DFT results

NpNTe (P4/nmm, No. 129)
functional: r2SCAN+rVV10
theoretical energy gap: 0.00 eV

Sr3PbSe4 (P4/mmm)
functional: GGA-PBEsol
remark: without LO-TO splitting
highest Γ-point phonon frequency: 156 cm-1

rubidium fluoride (RbF) (Cmcm, No. 63)
functional: LDA
volume: 18.8 Å³ per atom
measured: RbF (Fm-3m): volume = 22.43 Å³/atom (diffraction)

Ba2Sc2(B2O5)(BO3)2 (C2/c, No. 15), point defect Va(B), site (0.05, 0.33, 0.91), multiplicity 8, Wyckoff letter f
functional: r2SCAN with HSE06 band edges
0–0 transition energy for electron capture starting from charge state -2: 2.77 eV
Franck-Condon shift dFC for capture of an electron by a center of charge -2: 1.42 eV
mean energy of the phonons coupled to electron capture by a center of charge -2: 60 meV
Huang–Rhys factor S (lower bound, electron capture, q = -2): 23.6
classical barrier height Eb for radiationless electron capture at defect charge -2: 0.32 eV
luminescence peak if a centre of charge -2 captures an electron radiatively: 1.35 eV